First-principles data

Calculations on Y3Pd3Cu [Imm2] with r2SCAN yield a bulk modulus B of 91 GPa. Calculations on barium molybdate [P21/m] with PBEsol yield a bulk modulus B of 39 GPa. In experiments on BaMoO4 (scheelite, I41/a), the bulk modulus is 56 GPa (high-pressure synchrotron powder X-ray diffraction). With r2SCAN, we obtain for pyrochlore Tl2Pt2O7 a bulk modulus B of 199 GPa. With r²SCAN+rVV10, we obtain for LaY2Sb2 [P4/mbm] a bulk modulus B of 63 GPa. Calculations on Y4ZrN5 [C2/m] with r2SCAN yield a bulk modulus B of 186 GPa. Calculations on LaCdB5O10 [P21/c] with r2SCAN yield a bulk modulus B of 149 GPa. Calculations on Ba3Zn2 [P4/mmm] with r2SCAN yield a bulk modulus B of 17 GPa. With PBEsol, we obtain for Zr2PtCuAl4 [Amm2] a bulk modulus B of 137 GPa. With r2SCAN, we obtain for Ti8Al4C3O [P-3m1] a bulk modulus B of 151 GPa. Calculations on CaSc2Pd3 [P4/mmm] with r2SCAN yield a bulk modulus B of 88 GPa. With r²SCAN+rVV10, we obtain for PbAl2I2Br6 [C2/m] a bulk modulus B of 10 GPa. With SevenNet-l3i5 (machine-learned potential), we obtain for Zr2TiCo3Cu6 [Cmcm] a bulk modulus B of 155 GPa. Calculations on Bi2SeS2 [Immm] with r²SCAN+rVV10 yield a bulk modulus B of 41 GPa. Calculations on YPtCuAl2 [I4mm] with r2SCAN yield a bulk modulus B of 117 GPa. With r²SCAN+rVV10, we obtain for RbVP2S7 [C2] a bulk modulus B of 24 GPa. Calculations on SrLa2Zn6 [P6/mmm] with r2SCAN yield a bulk modulus B of 50 GPa. Calculations on rhombohedral antimony telluride [R-3m] with OFR2 yield a bulk modulus B of 22 GPa. Measurements on Sb2Te3 (R-3m) find a bulk modulus of 44.8 GPa (single crystal). With rev-vdW-DF2, we obtain for CoS2 [Pa-3] a bulk modulus B of 117 GPa. In the lab, it shows a bulk modulus of 118.3 GPa (cattierite, single crystal, linear P-V fit to 3.6 GPa, static compression). Calculations on La2YIr2 [P4/mbm] with r2SCAN yield a bulk modulus B of 79 GPa. With r²SCAN+rVV10, we obtain for La6SbAs2P3 [C2/m] a bulk modulus B of 71 GPa. Calculations on TaFe2Ni2Zn [P-4m2] (2:2 superlattice) with LDA (remark: doubtful) yield a bulk modulus B of 252 GPa. With PBEsol, we obtain for MgZn3Se4 [P-43m] a bulk modulus B of 61 GPa. Calculations on Cs2WBr6 [Fm-3m] with r²SCAN+U+rVV10 yield a bulk modulus B of 16 GPa. Calculations on CaRh2O6 [P-31m] with r2SCAN yield a bulk modulus B of 109 GPa.